Compound	Symmetry	System	Functional	Remark	Result	measured
F2N2O4Xe	P-1	-	r²SCAN+rVV10	-	electron mass (at 24° from [11−1]) 1.1 m_e; electron mass (at 16° from [1−10]) 2.2 m_e; electron mass (at 18° from c) 4.1 m_e	-
Y4CoSb	P21/m	-	r2SCAN	-	calculated band gap with spin-orbit coupling 0.00 eV	-
ZrMo5Ge2	P-4m2	-	MACE-MPA-0 (machine-learned potential)	-	bulk modulus 236 GPa	-
C3Mg2	Pnnm	substitutional Na impurity at the Mg site (Na_Mg), 1 in 16	DD-r²SCANH	doubtful: the run may have ended in a false, metastable or unconverged electronic or spin state	calculated widest gap near the Fermi level 2.019 eV; net spin moment of the cell 0.500 μB; largest spin moment on one atom 0.063 μB	-
GeN4SnZn2	Pmn21	holes in the valence band	r²SCAN with spin–orbit coupling	The undoped crystal's own electrons and holes change the coefficient by 10 μV/K or more up to 10¹⁸ per cm³ at 900 K, and the second set's often at heavier doping and lower temperature too. Those values hang on the gap, and on giving electrons and holes the same relaxation time. r2SCAN usually makes a gap too narrow. HSE06 gives these bands a gap of 1.94 eV	Seebeck coefficient at 300 K (doping 1e+18 per cm³) 523 μV/K; Seebeck coefficient at 300 K (doping 1e+19 per cm³) 328 μV/K; Seebeck coefficient at 300 K (doping 1e+20 per cm³) 151 μV/K; Seebeck coefficient at 300 K (doping 1e+21 per cm³) 60 μV/K	-
CaMnRhAs2	I-4m2	-	r2SCAN	-	mean Bader charge (Ca) 1.44 e; mean Bader charge (Mn) 0.81 e; mean Bader charge (Rh) -0.54 e; mean Bader charge (As) -0.85 e	-
F2Pd	Pbca	-	r2SCAN	-	net magnetic moment 0.00 μB/atom	-
BaNb4O11(11-20)	P6322	-	r2SCAN	-	surface ionization energy 6.65 eV	-
HfVInN	P-3m1	-	r2SCAN	-	density 9.882 g/cm³; mean distance to the nearest neighbour 2.329 Å; lattice constant a 3.173 Å; lattice constant c 13.81 Å; mean distance from the V site to its 3 nearest neighbours 2.024 Å	-
O6P2Pd	Pmna	n-type conduction	r²SCAN with spin–orbit coupling	The electrons are so heavy that they may hop rather than move in bands, which the calculation assumes	Seebeck coefficient at 900 K (doping 1e+18 per cm³) -812 μV/K; Seebeck coefficient at 900 K (doping 1e+19 per cm³) -613 μV/K; Seebeck coefficient at 900 K (doping 1e+20 per cm³) -415 μV/K; Seebeck coefficient at 900 K (doping 1e+21 per cm³) -213 μV/K	-
AuPt3(110)	Pmmm	4.6 Å film	HSE06	doubtful: it includes the strain energy of another functional's geometry	surface energy 1.46 J/m2	-
Pt2SnSb3	Pm	-	r2SCAN	-	states at Fermi level with spin-orbit coupling 0.22 per eV per atom	-
hexagonal Ge2Sb2Te5	P-3m1	+4.5% shear strain between [1-100] and [0001]	r²SCAN+rVV10	-	mean distance to the nearest neighbour 2.927 Å; shortest distance from Sb to its first shell of neighbours 2.992 Å; longest distance from Sb to its first shell of neighbours 3.164 Å	-
MoOF	P3m1	-	r²SCAN+U+rVV10 and HSE06	signs depend on the cell's orientation	piezoelectric strain coefficient (d15) 7.8 pC/N; piezoelectric strain coefficient (d22) -1.1 pC/N; piezoelectric strain coefficient (d31) -0.1 pC/N; piezoelectric strain coefficient (d33) 6.0 pC/N	-
Br2F4GeNa2Sn	Pm	-	PET-MAD-S 1.6 (machine-learned potential)	-	volume 20.2 Å³/atom	-
Li2SnGeS4	I-42m	-	LDA	-	volume 19.1 Å³/atom	-
Ag2AlInTe4	I-4	-	r²SCAN+rVV10	-	calculated band gap 1.09 eV	-
Ba2Bi3Mg2	C2/m	-	r²SCAN+rVV10	-	shear modulus 21.8 GPa; Young's modulus 53.9 GPa; Poisson ratio 0.24; density 6.30 g/cm³; hydrostatic bulk modulus 33.9 GPa; universal anisotropy index 0.29	-
Ag2RhF8	C2/m	-	r2SCAN	has imaginary modes	most imaginary phonon frequency -47 cm-1	-
Cr3MoNb2	R-3m	-1% biaxial strain in the (0001) plane	r2SCAN	-	lowest optical phonon at the zone centre (negative if imaginary) 158.7 cm⁻¹	-
C4H10N2O4	P212121	-	HSE06+D3(BJ)	-	lowest optical phonon at the zone centre (negative if imaginary) 55.73 cm⁻¹	-
LaFeF6	Fm-3m	(001) surface, 12.8 Å film	HSE06	-	calculated band gap 4.20 eV	-
Cl6LiPaTl	P-31c	-	r²SCAN+rVV10	-	other spins edge below the valence band top 2.15 eV; other spins edge above the conduction band bottom 0.34 eV	-
clinopyroxene CaFeO6Si2	-	-	r²SCANh	-	net magnetic moment 0.40 μB/atom	-
B2K2S7	C2/c	-	r2SCAN	-	volume 23.0 Å³/atom	volume 22.50 Å³/atom (diffraction)
Ta3B2C2	P-6m2	-	PBEsol	-	bulk modulus 332 GPa	-
AlSe2	C2/m	-	r²SCAN+rVV10	-	formation energy -0.72 eV/atom	-
MAX-phase CGeV2	-	-	r2SCAN	metallic, and in good metals electrons carry most of the heat	electronic thermal conductivity by Wiedemann Franz at 300 K 25 W/(m K); bulk over shear modulus 1.82; longitudinal sound speed 7.17 km/s; transverse sound speed 4.04 km/s; mean sound speed 4.49 km/s; Debye temperature 589 K; minimum lattice thermal conductivity 1.6 W/(m K)	-
InTi3(110)	Fm-3m	9.3 Å film	PBEsol	doubtful: the cells may differ in a second way, such as a distortion that only some of them made, so their differences needn't come from the stated change	density of states within about 0.2 eV of the Fermi level 1.255 states/eV per atom; spin polarisation near the Fermi level 8.09 %; largest spin moment on one atom 0.890 μB	-
Ti4Ta2Nb2W	P-1	-	r2SCAN	-	mean Bader charge (Ti) 0.88 e; mean Bader charge (Ta) -0.45 e; mean Bader charge (Nb) -0.46 e; mean Bader charge (W) -1.72 e	-
Ge2HfO8Ti	Pmmm	-	r2SCAN	-	formation energy -2.61 eV/atom	-
Sc2Se3	Fddd	interstitial H (H_i)	r²SCAN, against HSE06's band edges	-	defect's donor level, below the conduction-band bottom 0.27 eV; defect's deepest level, from the nearer band edge 0.27 eV; defect's acceptor level, above the valence-band top 1.19 eV; formation energy of interstitial H⁺ at the valence-band top 0.68 eV	-